Simulation summary

compound  symmetry  system  functional  remark  result  experiment
orthorhombic tin monosulfide  Pnma  (001) biaxial strain, ε_∥ = +1.6%, ε_⊥ = 0  TASK  -  calculated energy band gap 2.1 eV  unstrained SnS (orthorhombic (GeS-type, Pnma)): band gap = 1.16 eV (single crystal, 20 K, x-polarised optical absorption)
B2 iron rhodium  Pm-3m  -  r²SCAN  -  average linear thermal expansion coefficient at 100 K 5.5 10⁻⁶/K; average linear thermal expansion coefficient at 200 K 8.2 10⁻⁶/K; average linear thermal expansion coefficient at 300 K 8.9 10⁻⁶/K; average linear thermal expansion coefficient at 400 K 9.2 10⁻⁶/K; average linear thermal expansion coefficient at 500 K 9.4 10⁻⁶/K; average linear thermal expansion coefficient at 700 K 9.6 10⁻⁶/K  linear thermal expansion coefficient = 9.5 10⁻⁶/K (295 K, measured value quoted from Ibarra and Algarabel)
BaNbO3(100) grown on CaCl2(010)  -  -  r2SCAN+rVV10  this method failed a lab check: work of separation  ideal work of separation (W_sep) 0.976 J/m^2  -
Zr5O2N  C2/c  -  r²SCAN  -  density of electronic states at ε_F 0.43 per eV per atom  -
HfSnSi4O12  C2/c  -  r²SCAN  -  elastic shear modulus 54 GPa; elastic modulus (E) 135 GPa  -
Tl2Zn(SO4)2·6H2O  P21/c  (100) surface, ending in O over O and TlH  r²SCAN  -  filled surface-state position with respect to the VB maximum 0.20 eV; empty surface state depth below E_C 0.12 eV; isotropic part of the surface stress tensor (positive for tension) 0.1 N/m  -
rock-salt lead selenide  -  -  rev-vdW-DF2  -  G (polycrystalline average) 28.7 GPa; polycrystalline Young's modulus E 72.6 GPa; orientation-averaged Poisson's ratio 0.262; elastic stiffness coefficient c11 131 GPa; elastic stiffness coefficient c12 10.7 GPa; elastic stiffness coefficient c13 10.7 GPa  shear modulus = 25.4 GPa, Young's modulus = 64.8 GPa, Poisson's ratio = 0.28, C11 = 123.7 GPa (300 K), C12 = 19.3 GPa (rock salt, 298 K)
La2Ni2In  P4/mbm  -  r²SCAN  -  La 5d partial density of states at the Fermi level per eV per La atom 0.64; La 4f partial density of states at the Fermi level per eV per La atom 0.097; Ni 3d partial density of states at the Fermi level per eV per Ni atom 0.39; In 5s partial density of states at the Fermi level per eV per In atom 0.044; In 5p partial density of states at the Fermi level per eV per In atom 0.64  -
NaGaSi7P2  P2_1/m  -  HSE06  -  volume 20 Å³/atom  -
BaBiO3(111)/NaAlF4(010) heterointerface  -  -  r2SCAN+rVV10 with HSE06 band edges  -  VBO (BaBiO3 relative to NaAlF4) 5.26 eV; CBO (BaBiO3 relative to NaAlF4) -3.45 eV  -
zinc-blende SiGe  F-43m  C on Si's site next to a vacancy of Si, an ordered alloy  HSE06  C_Si–v_Si(-2) can rearrange into a lower defect; C_Si–v_Si(-3) can rearrange into a lower defect; C_Si–v_Si can rearrange into a lower defect; at or just beyond a band edge in HSE06  (3-/2-) CTL above the VBM 1.11 eV; (3-/2-) CTL below the CBM -0.02 eV  -
Hf2TaNi9  P4/mmm  -  r²SCAN  -  CIELAB lightness 83; CIELAB a* -1; colour coordinate b* 2; CIELAB chroma C* 2  -